DFT results

| compound | space group | case | experimental value | functional | remark | result |
|---|---|---|---|---|---|---|
| monoclinic ordered Ga$_{0.5}$Al$_{0.5}$Sb | P2/m | - | - | GGA-PBEsol | - | incompressibility 50 GPa |
| orthorhombic Cr$_3$BO$_6$ | Pnma | - | - | HSE | - | calculated band gap 4.23 eV |
| Ru3Al2Si3 | P-1 | P on Si's site, site 2i at 0.46 0.58 0.65 | - | r²SCAN with HSE06 band edges | further charges may be stable | donor level (+/0) above E$_v$ 0.60 eV; donor ionization energy (+/0) 0.00 eV |
| tetragonal Fe$_4$Ga | I4/m | (110) surface plane, outermost layer half a plane of Ga, subsurface Fe | - | r²SCAN | - | perpendicular relaxation of the outermost gallium atoms away from the slab's central plane 0.04 angstrom |
| monoclinic titanium dioxide (TiO$_2$) | C2/m | - | TiO2 (anatase, I41/amd): smallest direct gap = 3.5 eV | GGA-PBEsol | - | calculated direct gap E$_g$,dir 2.706 eV |
| monoclinic Ag$_8$ZnAl$_4$ | C2/m | - | - | r²SCAN | - | average Bader volume of Ag 18.7 Å^3; average Bader volume of Zn 14.4 Å^3; average Bader volume of Al 11.8 Å^3 |
| ZrCr2 on ZnO(10-10) | - | - | - | r²SCAN with HSE06 band edges | this method failed its lab check | n-SBH -0.39 eV; p-SBH 2.89 eV |
| monoclinic SrGeS$_2$ | Pm | - | - | r²SCAN | - | position of the strongest Raman peak 125 1/cm; % of total integrated Raman intensity in the dominant peak 35; Raman efficiency of the strongest peak 7900 ×10⁻⁹ per cm per sr; Raman scattering efficiency dS/dΩ summed over all modes 22000 ×10⁻⁹ per cm per sr; isotropic average of the electronic dielectric tensor 7.92 |
| 3R-copper gallium oxide | - | - | - | r²SCAN | - | one-dimensional rms displacement of Cu atoms at 0 K 0.047 angstrom; one-dimensional rms displacement of Ga atoms at 0 K 0.036 angstrom; one-dimensional rms displacement of O atoms at 0 K 0.050 angstrom |
| monoclinic Ba$_2$CaUO$_6$ | P2$_1$/c | - | - | r²SCAN + SOC | - | hole-band spin splitting 0.00 meV; linear-in-k valence-band spin-splitting parameter 0.00 eV Å; spin-splitting energy ΔE (CB) 0.00 meV; k-linear conduction-band spin-splitting coefficient 0.00 eV Å |
| monoclinic YCuTeS | P2$_1$/c | copper-on-yttrium antisite (Cu$_{Y}$), at the defect's most favorable μ limit | - | r²SCAN with HSE06 band edges | further charges may be stable | formation energy at the VBM for charge state -1 2.35 eV; formation energy at the VBM for charge state -2 2.47 eV |
| cubic LuPd(110) deposited on tetragonal TaO$_2$(100) | - | - | - | r²SCAN+rVV10 | - | work of separation W$_{sep}$ 2.10 J m⁻²; shortest interfacial contact distance 2.07 angstrom; contact potential -0.945 eV |
| 1T-tantalum disulfide | - | - | - | DFT-LDA | - | near-Fermi-level density of states (DOS, window half-width ≈ 0.2 eV) 0.452 states/eV per atom; mean Fermi speed 5.792 10⁵ m/s |
| tetragonal Rh$_5$AgIn$_4$ | P4/mmm | - | - | r²SCAN | - | DOS at the Fermi level 0.32 per eV per atom |
| trigonal CaMg$_2$Sb$_2$ | P$\bar{3}$m1 | - | - | r²SCAN+rVV10 | - | vibrational contribution to the free energy at 50 K 29 meV per atom; vibrational contribution to the free energy at 100 K 25 meV per atom; vibrational contribution to the free energy at 200 K 4 meV per atom; vibrational contribution to the free energy at 298 K -27 meV per atom; vibrational contribution to the free energy at 600 K -166 meV per atom; vibrational contribution to the free energy at 1000 K -410 meV per atom |
| monoclinic indium(III) telluride (In$_2$Te$_3$) | C2/m | - | In2Te3 (F-43m): volume = 35.18 Å³/atom (diffraction) | r²SCAN+rVV10 | - | mean atomic volume 32.5 A^3/atom |
| orthorhombic NiZn$_6$ | Cmcm | cadmium-for-zinc substitution (Cd$_{Zn}$) (next to 2 Ni and 7 Zn), 1 out of 24 | - | GGA-PBEsol | - | near-Fermi-level density of states (DOS, window half-width ≈ 0.4 eV) 0.267 states/eV per atom |
| monoclinic MnAlPaO$_5$ | C2/c | - | - | r²SCAN+U | - | hole effective mass at 6° from the a axis 1.7 m0; m$_h$* (∥ b) 2.1 m0; hole effective mass at 6° from the normal to the ab plane 4.2 m0 |
| monoclinic Zn$_2$NiTeO$_6$ | C2/c | - | - | r²SCAN+U and HSE06 | - | static dielectric constant ε$_0$ 12.4 |
| Mg3CdTe4 | P-43m | -0.5% uniaxial strain along [111] | Mg3CdTe4 (alloy, F-43m): band gap = 2.8 eV (film) | DFT-LDA | - | calculated band gap 1.62 eV |
| MgCoSn2 | Cmcm | - | - | r²SCAN | - | total DOS at the Fermi energy calculated with SOC 0.38 per eV per atom |
| tetragonal KAlSe$_2$ | I4/mcm | +2.4% biaxial strain parallel to (001), zero out-of-plane strain | - | HSE | - | optical absorption threshold at 10 per micron 4.770 eV; reflectance R at λ = 589 nm 13.52 %; refractive index n (λ = 589 nm) 2.163; imaginary refractive index (589 nm) 0.000; refractive index n (λ = 193 nm) 2.574; imaginary refractive index (193 nm) 1.547 |
| tetragonal Sr$_4$MgO$_5$ | I4/mmm | - | - | MACE-MPA-0 (machine-learned potential) | - | lowest zone-center optical phonon frequency (negative if imaginary) -231.7 1/cm |
| monoclinic PbCuOsO$_5$ | C2/c | - | - | r²SCAN+U | - | plasma energy 0.49 eV; rms electron group velocity at E$_F$ 1.63 ×10⁵ m/s; ρ·λ 358 ×10⁻¹⁶ Ω m²; minimum unscreened plasma frequency 0.28 eV; ω$_p$,max 0.59 eV; ρλ product along the best axis 251 ×10⁻¹⁶ Ω m² |